We ran PET-OMAD-S (machine-learned potential) on TaNb3C4 (space group No. 221) and found that its mean linear thermal expansivity at room temperature is 7.642 10⁻⁶/K, its Grüneisen coefficient at a temperature of 300 K is 2.256, its Cp (300 K) is 152.16 J/(mol K) and its entropy at 298.15 K is 167.52 J/(mol K). We ran PBEsol on Zr2TiC3 (space group I4/mmm) and found that its lowest Γ-point phonon frequency excluding acoustic modes (imaginary reported as negative) is 185.0 1/cm, its mean linear thermal expansivity at room temperature is 6.043 10⁻⁶/K, its Grüneisen coefficient at a temperature of 300 K is 1.664, its Cp (300 K) is 112.80 J/(mol K) and its entropy at 298.15 K is 96.90 J/(mol K). When CoRuAl2 (space group No. 123) is calculated with PET-OMAD-S (machine-learned potential), the mean linear thermal expansivity at room temperature is 8.821 10⁻⁶/K, the Grüneisen coefficient at a temperature of 300 K is 1.721, the Cp (300 K) is 88.52 J/(mol K) and the entropy at 298.15 K is 92.12 J/(mol K). When Sc4Re5Al3 (space group No. 187) is calculated with PBEsol, quasi-harmonic to first order, at constant pressure, with the electrons' part, if any, the isobaric heat capacity C_p at room temperature (PBEsol) is 286 J/(mol K). As measured, TiC (Fm-3m) has a linear thermal expansion coefficient of 7.4 10⁻⁶/K (mean value), a heat capacity of 33.64 J/(mol K) (298 K) and a standard entropy of 24.3 J/(mol K) (B1, 298 K). We ran PET-OMAD-S (machine-learned potential) on B1 TiC and found that its mean linear thermal expansivity at room temperature is 4.167 10⁻⁶/K, its Grüneisen coefficient at a temperature of 300 K is 1.184, its Cp (300 K) is 35.00 J/(mol K) and its entropy at 298.15 K is 25.94 J/(mol K). When LiMgIn (space group No. 62) is calculated with a learned potential, harmonic, on a structure that the potential relaxed and DFT didn't, the edge ratio ν_high/ν_low of the lowest-lying vibrational band gap predicted by an ML potential (1 for a gapless spectrum) is 1.25, the zero-point vibrational energy (ZPVE) from a machine-learning interatomic potential is 33.8 meV atom⁻¹ and the vibrational entropy at 298 K from a machine-learning potential is 99.3 J/(mol K). We ran PBEsol, quasi-harmonic to first order, at constant pressure, with the electrons' part, if any on PaNi2 (space group No. 227) and found that its isobaric heat capacity C_p at room temperature (PBEsol) is 76.8 J/(mol K). When Fe3Ni2B4 (space group Immm) is calculated with PBEsol, quasi-harmonic to first order, at constant pressure, with the electrons' part, if any, the isobaric heat capacity C_p at room temperature (PBEsol) is 175.5 J/(mol K). In experiments on MgSiO3 (R-3), the linear thermal expansion coefficient is 8.13 10⁻⁶/K (298 to 876 K, X-ray cell volumes), the linear thermal expansion coefficient is 10 10⁻⁶/K (ilmenite, along c, 298 to 876 K) and the heat capacity is 77 J/(mol K) (300 K, smoothed fit to three published calorimetric data sets). In experiments on MgSiO3 (orthorhombic), the Grüneisen parameter is 0.926 (298 K, from measured expansion, bulk modulus and heat capacity). We ran PET-OMAD-S (machine-learned potential) on akimotoite (MgSiO3) (space group R-3) and found that its lowest Γ-point phonon frequency excluding acoustic modes (imaginary reported as negative) is 278.1 1/cm, its mean linear thermal expansivity at room temperature is 6.787 10⁻⁶/K, its α_⊥c(300 K) is 6.201 10⁻⁶/K, its α_c at room temperature is 7.960 10⁻⁶/K, its Grüneisen coefficient at a temperature of 300 K is 1.311 and its Cp (300 K) is 81.00 J/(mol K). We ran PET-OMat corrected by r2SCAN, by thermodynamic integration on ε-NiIn (space group P6/mmm) and found that its melting point is 1248 K, its heat of fusion by a potential corrected by DFT is 45.6 kJ/mol and its solid-to-liquid volume change predicted by a DFT-corrected ML potential is 2.7 %. Measurements on Si (Fd-3m) find a Grüneisen parameter of 0.44 (single crystal, 300 K) and a standard entropy of 18.7 J/(mol K) (298.2 K, heat capacity integration). Measurements on Si (cubic, Fd-3m) find a heat capacity of 20 J/(mol K) (single crystal). Measurements on Si (diamond cubic, Fd-3m) find a linear thermal expansion coefficient of 2.6 10⁻⁶/K (300 K). We ran PET-OMAD-S (machine-learned potential) on Si-II and found that its mean linear thermal expansivity at room temperature is 11.35 10⁻⁶/K, its Grüneisen coefficient at a temperature of 300 K is 1.540, its Cp (300 K) is 22.57 J/(mol K) and its entropy at 298.15 K is 25.68 J/(mol K). In experiments on Na2HPO4 (P21/m), the heat capacity is 32.34 cal/(mol K) (298.15 K, adiabatic calorimetry). When Na2HPO4 (space group Pmn21) is calculated with r2SCAN, harmonic, at constant volume, the lattice specific heat at 298 K in the harmonic approximation (r2SCAN) is 129.6 J/(mol K). Measurements on PbMoO4 (I41/a) find a linear thermal expansion coefficient of 18.7 10⁻⁶/K (powder, 298 to 1173 K, high-temperature X-ray diffraction), a Grüneisen parameter of 1.362 (298 K, Hill average from single-crystal elastic constants, ultrasonic pulse), a heat capacity of 119.7 J/(mol K) (298.15 K, evaluated compilation) and a standard entropy of 166.1 J/(mol K) (wulfenite, 298.15 K). When scheelite-type PbMoO4 is calculated with PET-OMAD-S (machine-learned potential), the mean linear thermal expansivity at room temperature is 16.31 10⁻⁶/K, the Grüneisen coefficient at a temperature of 300 K is 1.512, the Cp (300 K) is 121.50 J/(mol K) and the entropy at 298.15 K is 162.96 J/(mol K). We ran PET-OMAD-S (machine-learned potential) on CuPt-ordered InGaP2 and found that its lowest Γ-point phonon frequency excluding acoustic modes (imaginary reported as negative) is 56.72 1/cm, its mean linear thermal expansivity at room temperature is 4.705 10⁻⁶/K, its α_⊥c(300 K) is 3.358 10⁻⁶/K, its α_c at room temperature is 7.398 10⁻⁶/K, its Grüneisen coefficient at a temperature of 300 K is 0.606 and its Cp (300 K) is 89.68 J/(mol K). In the lab, BP (F-43m) shows a heat capacity of 29.6 J/(mol K) (300 K). When zinc-blende BP is calculated with PBEsol, quasi-harmonic to first order, at constant pressure, the isobaric heat capacity C_p at room temperature (PBEsol) is 29.6 J/(mol K). When Cs2Rb2OBr2 (space group I4/mmm) is calculated with a learned potential, quasi-harmonic to first order, at constant pressure, on a structure that the potential relaxed and DFT didn't, the C_p at room temperature (MLIP) is 177.8 J/(mol K). When ZrGe (space group No. 225) (element: Ge) is calculated with PBEsol, harmonic, the upper bound over lower bound of the lowest phononic bandgap from DFT-PBEsol (taken as 1 without a gap) is 1, the harmonic ZPVE at the GGA-PBEsol level is 33.7 meV atom⁻¹, the vibrational contribution to the entropy at T = 298 K from DFT-PBEsol is 61.6 J/(mol K), the normalized first moment of the Ge partial phonon DOS (PBEsol) is 191 1/cm, the germanium mean force constant ⟨F⟩ calculated with PBEsol is 170 N/m and the Ge RMS thermal displacement per Cartesian direction at 0 K from PBEsol is 0.0375 Å. When ScCu2 (space group No. 139) is calculated with PBEsol, the lowest Γ-point phonon frequency excluding acoustic modes (imaginary reported as negative) is 164.0 1/cm, the mean linear thermal expansivity at room temperature is 13.50 10⁻⁶/K, the α_⊥c(300 K) is 14.57 10⁻⁶/K, the α_c at room temperature is 11.37 10⁻⁶/K, the Grüneisen coefficient at a temperature of 300 K is 1.710 and the Cp (300 K) is 72.87 J/(mol K). We ran PBEsol on K4TeSe (space group P4/mmm) and found that its mean linear thermal expansivity at room temperature is 28.21 10⁻⁶/K, its Grüneisen coefficient at a temperature of 300 K is 1.321, its Cp (300 K) is 151.80 J/(mol K) and its entropy at 298.15 K is 278.46 J/(mol K). Measurements on LaP (Fm-3m) find a heat capacity of 44.36 J/(mol K) (single crystal, 300 K, relaxation calorimetry). We ran PBEsol on rock-salt LaP (space group Fm-3m) and found that its mean linear thermal expansivity at room temperature is 8.996 10⁻⁶/K, its Grüneisen coefficient at a temperature of 300 K is 1.442, its Cp (300 K) is 47.54 J/(mol K) and its entropy at 298.15 K is 66.24 J/(mol K). When fluorite-type PtIn2 is calculated with PBEsol, the mean linear thermal expansivity at room temperature is 11.25 10⁻⁶/K, the Grüneisen coefficient at a temperature of 300 K is 1.933, the Cp (300 K) is 75.15 J/(mol K) and the entropy at 298.15 K is 128.46 J/(mol K). In experiments on HfC (Fm-3m), the linear thermal expansion coefficient is 6.6 10⁻⁶/K (mean), the heat capacity is 34.4 J/(mol K) (298.15 K) and the standard entropy is 9.85 cal/(mol K) (298 K). When NaCl-type HfC is calculated with PBEsol, the mean linear thermal expansivity at room temperature is 5.331 10⁻⁶/K, the Grüneisen coefficient at a temperature of 300 K is 1.598, the Cp (300 K) is 37.90 J/(mol K) and the entropy at 298.15 K is 38.80 J/(mol K). We ran a learned potential, quasi-harmonic to first order, at constant pressure, on a structure that the potential relaxed and DFT didn't on Ni7Ga9 (space group No. 164) and found that its C_p at room temperature (MLIP) is 387 J/(mol K). Measurements on Be (P63/mmc) find a linear thermal expansion coefficient of 11 10⁻⁶/K (273 to 373 K), a linear thermal expansion coefficient of 12 10⁻⁶/K (α, hcp, in the basal plane, 293 K), a linear thermal expansion coefficient of 11 10⁻⁶/K (A3, single crystal, along c), a Grüneisen parameter of 1.16 and a heat capacity of 16.45 J/(mol K) (at STP). We ran PBEsol on Be (space group No. 194) and found that its lowest Γ-point phonon frequency excluding acoustic modes (imaginary reported as negative) is 467.9 1/cm, its mean linear thermal expansivity at room temperature is 10.01 10⁻⁶/K, its α_⊥c(300 K) is 11.01 10⁻⁶/K, its α_c at room temperature is 8.002 10⁻⁶/K, its Grüneisen coefficient at a temperature of 300 K is 1.135 and its Cp (300 K) is 15.68 J/(mol K). Experiment gives HfSi2 (Cmcm) a linear thermal expansion coefficient of 8.6 10⁻⁶/K (298 K) and a heat capacity of 66.53 J/(mol K) (298.15 K). When C49 HfSi2 is calculated with PBEsol, the lowest Γ-point phonon frequency excluding acoustic modes (imaginary reported as negative) is 114.8 1/cm, the mean linear thermal expansivity at room temperature is 8.274 10⁻⁶/K, the Grüneisen coefficient at a temperature of 300 K is 1.492, the Cp (300 K) is 67.02 J/(mol K) and the entropy at 298.15 K is 75.60 J/(mol K). Measurements on NaCo2O4 (P63/mmc) find a Sommerfeld coefficient of 49.98 mJ/(mol K²) (approximate value). We ran PBEsol+DMFT at 600 K, paramagnetic on NaCo2O4 (space group No. 12) (double counting: following, kelvin: 600) and found that its paramagnetic DMFT band gap is 0.0 eV, its mass enhancement m*/m from DFT+DMFT is 1.7, its Sommerfeld coefficient γ per formula unit from DMFT is 21.0 mJ/(mol K²), its largest long-lived local moment along one axis in paramagnetic DMFT is 0.4 Bohr magnetons and its largest DMFT instantaneous on-site magnetic moment (z component) is 1.32 Bohr magnetons. We ran PET-OMAD-S (machine-learned potential) on Heusler NbRu2Al and found that its lowest Γ-point phonon frequency excluding acoustic modes (imaginary reported as negative) is 204.7 1/cm, its mean linear thermal expansivity at room temperature is 6.441 10⁻⁶/K, its Grüneisen coefficient at a temperature of 300 K is 1.701, its Cp (300 K) is 91.08 J/(mol K) and its entropy at 298.15 K is 102.24 J/(mol K). We ran PBEsol on B1 LuN and found that its mean linear thermal expansivity at room temperature is 8.078 10⁻⁶/K, its Grüneisen coefficient at a temperature of 300 K is 1.711, its Cp (300 K) is 41.72 J/(mol K) and its entropy at 298.15 K is 46.62 J/(mol K). We ran PBEsol, harmonic on Li2OsSi (space group No. 129) and found that its upper bound over lower bound of the lowest phononic bandgap from DFT-PBEsol (taken as 1 without a gap) is 1.57, its harmonic ZPVE at the GGA-PBEsol level is 55.2 meV atom⁻¹ and its vibrational contribution to the entropy at T = 298 K from DFT-PBEsol is 86.8 J/(mol K). When ScNb4GaSi3 (space group No. 7) is calculated with PBEsol, quasi-harmonic to first order, at constant pressure, with the electrons' part, if any, the isobaric heat capacity C_p at room temperature (PBEsol) is 201.6 J/(mol K). We ran PBEsol on LuNi2Si2 (space group I4/mmm) and found that its lowest Γ-point phonon frequency excluding acoustic modes (imaginary reported as negative) is 139.4 1/cm, its mean linear thermal expansivity at room temperature is 9.851 10⁻⁶/K, its Grüneisen coefficient at a temperature of 300 K is 1.705, its Cp (300 K) is 114.15 J/(mol K) and its entropy at 298.15 K is 139.85 J/(mol K). When LiGdO2 (space group Pnma) is calculated with a learned potential, harmonic, on a structure that the potential relaxed and DFT didn't, the edge ratio ν_high/ν_low of the lowest-lying vibrational band gap predicted by an ML potential (1 for a gapless spectrum) is 1, the zero-point vibrational energy (ZPVE) from a machine-learning interatomic potential is 60.7 meV atom⁻¹ and the vibrational entropy at 298 K from a machine-learning potential is 82.0 J/(mol K).